Q: What does r2SCAN+rVV10 give for a-Si-Al-Ge-Zr-O (cation ratio Si:Al:Ge:Zr = 56:17:16:11) (remark: a learned potential made the glass)?
A: The Cahill-Watson-Pohl minimum thermal conductivity at room temperature is 1.0 W/m·K, the Cahill minimum lattice thermal conductivity κ_min at high temperature is 1.2 W/m·K, the compressional wave velocity is 5.52 km s⁻¹ and the shear-wave velocity V_S is 3.16 km s⁻¹.

Task: estimate the r2SCAN result for Al2 Eu1 S4 (Cccm) (at 300 kelvin).
Answer: median mean free path of heat-carrying phonons 16 nm, median v_g of heat-carrying phonons 2.7 km s⁻¹ and median phonon lifetime (heat-carrying modes) 5.5 ps

Q: What does r2SCAN give for Ba2 Ga5 In1 Sr3 (P-6m2) (remark: metallic, and in good metals electrons carry most of the heat)?
A: The B/G is 1.86, the speed of sound (longitudinal) is 3.35 km s⁻¹, the sound velocity v_T (shear mode) is 1.88 km s⁻¹, the Debye sound velocity v_D is 2.09 km s⁻¹, the T_D is 201 K and the minimum phonon thermal conductivity is 0.42 W/m·K.

Task: estimate the HSE06+SOC result for Ni4 Sb4 Ti3 (I-42m).
Answer: undoped Seebeck coefficient α at 600 K (scattering rate ∝ DOS) -241 μV/K and undoped Seebeck coefficient α at 900 K (scattering rate ∝ DOS) -222 μV/K

Task: estimate the r2SCAN result for Ir1 Sb1 Sm1 (Pnma).
Answer: ε_2^inter(0.5 eV) 42, ε_2^inter(0.75 eV) 25, ε_2^inter(1 eV) 21, ε_2^inter(1.25 eV) 16, ε_2^inter(1.5 eV) 15 and ε_2^inter(2 eV) 12

Q: What does HISS+SOC give for Cu1 Se1 Sn6 Te1 (P-6)?
A: The theoretical energy gap is 0.00 eV.

Task: estimate the r2SCAN result for Mg1 O5 Ti2 (Cmc2_1) (at 300 kelvin).
Answer: cubic anharmonic force as a percentage of the harmonic force at classical thermal displacements 14, Γ_4ph as a percentage of Γ_total for heat-carrying phonons 10 and coherences' conductivity κ_C as a percentage of total lattice thermal conductivity 12

Q: What does r2SCAN give for As1 Au3 Sr2 (Fmmm)?
A: The real permittivity ε′ at 633 nm is -0.23 and the dielectric loss factor ε″ at 633 nm wavelength is 15.

Q: What does HSE06 give for Cu2 Mg1 O4 (I4_1/a)?
A: The optical dielectric constant is 7.12, the refraction index is 2.67, the birefringence magnitude is 0.593, the reflectivity below the band gap is 0.207 and the electronic polarizability volume is 10.7 Å³ per formula unit.

Q: What does r2SCAN give for Ca3 Ga1 La1 Sb4 (Pmn2_1)?
A: The volume is 31.4 Å³/atom.

Q: What does r2SCAN give for Mg2 O8 Pt3 (C2/m) (at 600 kelvin)?
A: The 50% thermal conductivity accumulation frequency is 65 cm^-1 and the 90% thermal conductivity accumulation frequency is 163 cm^-1.

Task: estimate the r2SCAN+U result for Bi1 Co1 O6 Sb1 (P4_2nm).
Answer: largest magnetic moment from the spin density integrated over an atomic sphere 2.62 Bohr magnetons and energy by which the best altermagnetic configuration is favored over the best non-altermagnetic one -8.4 meV per magnetic atom

Q: What does r2SCAN give for Ta3Cr3C (Fd-3m)?
A: The volume is 13.4 Å³/atom.

Q: What does HSE06 give for O vacancy in alpha-quartz-type GaAsO4 (P3121) (site 6c at 0.1 0.7 0.79) (remark: further charges may be stable)?
A: The (0/+2) charge transition level above the VBM is 2.62 eV and the (0/+2) charge transition level below the CBM is 2.79 eV.

Q: What does HSE06 give for Cu3 Pt2 (R-3m) (biaxial ε_∥ = -1.2%, (0001) plane)?
A: The volume is 13.2 Å³/atom.

Task: estimate the r2SCAN+rVV10 result for PdF4 (Cmce).
Answer: bare plasma frequency ω_pl 0.94 eV, root-mean-square Fermi velocity 0.96 ×10⁵ m/s, ρλ 61.8 ×10⁻¹⁶ Ω m², minimum plasma frequency 0.43 eV, maximum Drude plasma frequency 1.19 eV and product of resistivity and electron mean free path along the most favourable axis 38.1 ×10⁻¹⁶ Ω m²

Task: estimate the HSE06 result for a defect pair of a gallium substitutional on zirconium and a strontium substitutional on zirconium in monoclinic ZrO2 (P2_1/c) (remark: the host may rearrange around Ga_Zr–Sr_Zr(-1)).
Answer: total magnetic moment in charge state -1 0 Bohr magnetons

Task: estimate the r2SCAN result for Er1 Ge1 Li1 (P-62m).
Answer: occupation n_5d per Er atom 2.0, Er 5d-band center vs. E_F (occupied states) -2.19 eV, occupation n_4s per Ge atom 1.4, Ge 4s-band center vs. E_F (occupied states) -8.16 eV, occupation n_4p per Ge atom 3.5 and Ge 4p-band center vs. E_F (occupied states) -1.84 eV

Q: What does LDA give for Pd2 Ta1 (Immm) (biaxial ε_∥ = -2.25%, (100) plane)?
A: The volume is 14.6 Å³/atom.
As measured, unstrained Pd2 Ta1 (Immm) has a volume of 15.36 Å³/atom (diffraction).

Task: estimate the HSE06 result for C7H12Cl3NO4 (P-1).
Answer: theoretical energy gap 6.00 eV

Task: estimate the r2SCAN with HSE06's shift result for amorphous tin-germanium-silicon-tellurium (14 at.% Sn, 23 at.% Ge, 6 at.% Si and 57 at.% Te) (remark: a learned potential made the glass; this method failed a lab check: Tauc gap, between like materials).
Answer: theoretical Tauc optical gap 0.285 eV

Task: estimate the r2SCAN result for Ag2 Au8 Ta1 (Immm).
Answer: mean Ta Bader volume 13.0 Å3, mean Ag Bader volume 18.4 Å3 and mean Au Bader volume 19.0 Å3

Task: estimate the HSE06+SOC result for holes in Mg2BN2Br (C2/c).
Answer: S at carrier concentration 1e+18 cm⁻³ and T = 600 K 741 μV/K, S at carrier concentration 1e+19 cm⁻³ and T = 600 K 543 μV/K, S at carrier concentration 1e+20 cm⁻³ and T = 600 K 346 μV/K and S at carrier concentration 1e+21 cm⁻³ and T = 600 K 156 μV/K

Q: What does r2SCAN give for Al2 Fe5 Ga1 (I4/mmm)?
A: The real permittivity ε′ at 633 nm is -1.6 and the dielectric loss factor ε″ at 633 nm wavelength is 15.